Calculated properties

Task: estimate the DFT-r2SCAN result for ScCu2InO4 (space group P-3m1).
Answer: unit-cell edge length a 3.260 Å, c 11.46 Å, ρ 5.524 g/cc and nearest-neighbor distance averaged over all atoms 1.904 Å

Task: estimate the DFT-r2SCAN result for Th3P4-type La3Te4.
Answer: superconducting T_c for a Coulomb pseudopotential of 0.10 5.7 K and superconducting T_c for a Coulomb pseudopotential of 0.16 3.7 K

In experiments on SiO2 (P3221), the volume is 13.03 Å³/atom (diffraction).
Task: estimate the SevenNet-l3i5+D3(BJ) (machine-learned potential) result for pyrite-type silica.
Answer: cell volume per atom 7 Å³/atom

Q: What does DFT-r2SCAN give for tetragonal InHgF (space group P4/nmm)?
A: The n(Hg 5d) per atom summed over filled states is 10, the barycentre of the filled part of the Hg 5d band referenced to the Fermi energy is -7.03 eV, the n(In 5s) per atom summed over filled states is 1.6, the barycentre of the filled part of the In 5s band referenced to the Fermi energy is -3.71 eV, the n(In 5p) per atom summed over filled states is 1.1 and the barycentre of the filled part of the In 5p band referenced to the Fermi energy is -4.75 eV.

Task: estimate the r2SCAN+U+rVV10 result for monoclinic MnGe5Cl12 (space group C2/m).
Answer: in-plane m_h* 1.8 mₑ, valence-band density-of-states effective mass 3.2 mₑ, N_V (300 K) 1.4e+20 per cm³, VB1–VB2 splitting in the spin channel of the VBM 0.00 eV and energy separation between the spin-up and spin-down valence-band maxima 0.04 eV

Q: What does DFT-r2SCAN give for cubic Zr3AgBa4O12 (space group Im-3m)?
A: The plasma energy is 2.43 eV, the Fermi-surface rms average of v_F is 4.35 ×10⁵ m/s and the figure of merit ρ_0λ is 38.9 ×10⁻¹⁶ Ω m².

Q: What does r2SCAN+rVV10 shifted to the HSE06 gap give for Cs2HgO2 (space group I4/mmm)?
A: The long-wavelength refractive index is 1.84, the ε_∞ is 3.39, the refractive index n (λ = 589 nm) is 1.89, the double refraction at long wavelengths is 0.302, the birefringence at a wavelength of 589 nm is 0.353 and the ν_d is 23.

Task: estimate the r2SCAN+rVV10 result for Na2Tl3AgCl6 (space group C2/m).
Answer: energy above the convex hull 40 meV atom⁻¹, E_coh 3.10 eV atom⁻¹, ρ 5.21 g/cc and formation energy per atom including spin-orbit coupling -1.356 eV atom⁻¹

Q: What does BEEF-vdW give for triclinic VNbNiO6 (space group P1)?
A: The net spin moment is 0.2 Bohr magnetons per atom.

Task: estimate the DFT-HSE06 result for orthorhombic AuPd2As (space group Cmcm).
Answer: calculated fundamental gap including spin–orbit effects 0.00 eV

Q: What does r2SCAN+rVV10 give for P4/nmm PrOBr(001) on Pm-3m BaSnO3(100), fit 2?
A: The separation work is 0.306 J/m², the d_min (film–substrate) is 3.02 Å and the interface dipole potential step ΔV is -0.366 eV.

Task: estimate the DFT-r2SCAN result for monoclinic UTlO3F (space group P21/m).
Answer: energy above the convex hull 0.0 meV atom⁻¹, E_coh 5.67 eV atom⁻¹, ρ 8.49 g/cc and formation energy per atom including spin-orbit coupling -2.833 eV atom⁻¹

Task: estimate the r2SCAN+rVV10 with HSE06 band edges result for selenium-site nitrogen (NSe) in hexagonal GaZnLa3Se7 (space group P63) (2b site at fractional coordinates 1/3, 2/3, 0.21, optimal growth conditions for forming this defect).
Answer: formation energy in the 0 charge state with the Fermi level at the valence band maximum 3.06 eV and formation energy in the -1 charge state with the Fermi level at the valence band maximum 3.09 eV

Task: estimate the EAM (force field) result for tetragonal AuNi (space group P4/nmm) (at p = 8 GPa).
Answer: frequency of the lowest Γ-point optical mode (negative values denote imaginary frequencies) 87.24 cm^-1

Q: What does RPBE give for a monoclinic Cd2Pd5Mn(001) slab (space group C2/m) (remark: on (001), next to Pd)?
A: The DFT-RPBE H2S dissociation barrier starting from the gas-phase molecule is 0.24 eV and the E_TS for H2S dissociation in RPBE is 0.24 eV.

Task: estimate the r2SCAN with HSE06 band edges result for Pt7Cu on 4H-SiC(0001) (remark: this method failed its lab check).
Answer: Schottky barrier to the conduction band 1.97 eV and Schottky barrier to the valence band 1.17 eV